* TiSn3Se8, sheet, uniaxial strain of +1.5% in the sheet plane, transverse to the shortest primitive vector, no Poisson relaxation: HSE valence band maximum below the vacuum level 6.27 eV
* AgPdZr2F11 (space group C2/m), (100) face, terminated by F over F and 2 F, from the bulk band edges: HSE valence band maximum below the vacuum level 8.45 eV
* monoclinic CsSnCl3 (space group P21/c), (001) surface, ending in Cl over Sn, from the bulk band edges: HSE valence band maximum below the vacuum level 6.53 eV; vs experiment: CsSnCl3 (Pm-3m): surface ionisation energy 6.44 eV (film, UPS aligned with DFT DOS)
* Ba3Lu4O9 (space group R32), (0001) face, terminated by Lu over 3 O, from the bulk band edges: r²SCAN valence band maximum below the vacuum level 2.07 eV
* TlBa4InTa2O12 (space group R-3), (10-17) face: r²SCAN valence band maximum below the vacuum level 4.91 eV
* Zn2SnGeP4 (space group I-4), (110) face, terminated by P over ZnGe, from the bulk band edges: r²SCAN valence band maximum below the vacuum level 5.51 eV
* wurtzite HgSe, (11-20) face: GGA-PBEsol valence band maximum below the vacuum level 5.30 eV; vs experiment: HgSe (F-43m): surface ionisation energy 5.8 eV (photoelectric threshold)
* Ba3P2O (space group Pbam), (110) face, terminated by Ba over Ba and P, from the bulk band edges: r2SCAN+rVV10 valence band maximum below the vacuum level 1.83 eV
* Li2O (space group P42/mnm), (001) surface, 9.2 Å film: mTASK valence band maximum below the vacuum level 4.63 eV
* KP (space group P212121), (001) surface, ending in K over P, from the bulk band edges: HSE (remark: The ionisation energy lies outside the usual range, so it may be wrong) valence band maximum below the vacuum level 1.81 eV
* GdCuO2 (space group R-3m), (01-12) face, terminated by O over GdCu, from the bulk band edges: r²SCAN valence band maximum below the vacuum level 4.70 eV
* In2Ga3As2Sb3 (space group Imm2), (100) face, 8.6 Å thick layer: HSE valence band maximum below the vacuum level 4.90 eV
* Zn2Mo3O8 (space group P63mc), (10-10) face, terminated by 2 O over Zn2O2, from the bulk band edges: HSE valence band maximum below the vacuum level 7.00 eV; vs experiment: Zn2Mo3O8 (P63mc): surface ionisation energy 6.3 eV (polycrystalline film, unintentionally n-type)
* Al4B6O15 (space group R3), (11-20) face, terminated by B over O, from the bulk band edges: r²SCAN valence band maximum below the vacuum level 8.92 eV
* ZnAlPS, (11-20) film, ~13 Å thick, indexed on the ordered crystal's axes, outermost P replaced by As: TASK valence band maximum below the vacuum level 6.14 eV
* Be2SnSiAs4 (space group I-4), (110) face, terminated by As over BeSi, from the bulk band edges: r²SCAN valence band maximum below the vacuum level 5.30 eV
* YAgS2 (space group Pnma), (100) face, terminated by S over Y, from the bulk band edges: r²SCAN valence band maximum below the vacuum level 6.15 eV
* CuGa2AsSe2 (space group I-4m2), (116) face, terminated by CuGa2AsSe2 over CuGa2AsSe2, from the bulk band edges: r²SCAN valence band maximum below the vacuum level 4.83 eV
* Sr6Ni5O15 (space group R32), (10-11) face, terminated by SrO over Ni, from the bulk band edges: HSE valence band maximum below the vacuum level 5.05 eV
* KCdGeAs2 (space group P-1), (100) face, terminated by K over K and 2 As, from the bulk band edges: HSE valence band maximum below the vacuum level 2.91 eV
* AlSb (space group Pm-3n), (111) surface: r2SCAN+rVV10 valence band maximum below the vacuum level 5.25 eV; vs experiment: AlSb (phase not stated): surface ionisation energy 5.22 eV (photothreshold)
* HgZn2O3 (space group Fdd2), (010) face, 10.2 Å thick layer: r2SCAN+SOC valence band maximum below the vacuum level 5.80 eV
* K2CdCr2O8·2H2O (space group P-1), (01-1) surface, ending in KH over O, from the bulk band edges: HSE valence band maximum below the vacuum level 6.78 eV
* CeNbO4 (space group C2/c), (11-1) face, terminated by O over Nb, from the bulk band edges: HSE valence band maximum below the vacuum level 6.93 eV